At the r2SCAN level, NpPt2Si2 [P4/nmm] shows a ΔH_f of -1.02 eV atom⁻¹. At the PBE level, Tm2Ni9Be8 [R-3m] shows a G of 72 GPa and an elastic modulus of 184 GPa. At the r2SCAN+U level, MnScF6 [C2/c] shows a ΔH_f of -3.48 eV atom⁻¹. At the r2SCAN level, Rb2PdH4 [P42/mnm] shows a net spin moment of 0.00 μB/atom. At the r2SCAN level, La2Mg2BeSi3 [Amm2] shows a ρ of 4.12 g/cm3, an energy relative to the most stable decomposition products of 4 meV/atom, a cohesive energy per atom of 4.20 eV atom⁻¹ and a density of states at the Fermi energy of 0.31 per eV per atom. At the MACE-MPA-0 (machine-learned potential) level, Ru3Cu [P-6m2] shows a stiffness matrix element C44 of 96.91 GPa, a Poisson's ratio (Hill) of 0.292, a speed of sound (longitudinal, polycrystalline) of 6.111 km s⁻¹, a polycrystalline shear wave velocity of 3.312 km s⁻¹ and a θ_D from the mean sound velocity of 461.6 K. At the r2SCAN+rVV10 level, Rb2PbO2 [P-1] shows a net spin moment of 0.00 μB/atom. In the lab, CuZn (Pm-3m) shows a volume of 12.77 Å³/atom (diffraction). According to LDA, β′-CuZn has a mean atomic volume of 11.9 A^3/atom.